Computed values

crystal, space group, system, method, B_0 [GPa], experimental value
LaFe2Ga, #194, keeping the LaFe2Si lattice, PBEsol, 123, -
zinc silicon diphosphide (ZnSiP2), #115, -, r2SCAN, 94, ZnSiP2 (I-42d): bulk modulus 97.5 GPa (powder)
silver tantalate (AgTaO3), #221, keeping the KTaO3 lattice, BLYP, 177, -
B2 muriate of potash, #221, -, r2SCAN+rVV10, 25, "bulk modulus 28.7 GPa (8-coordinate, high-pressure phase)"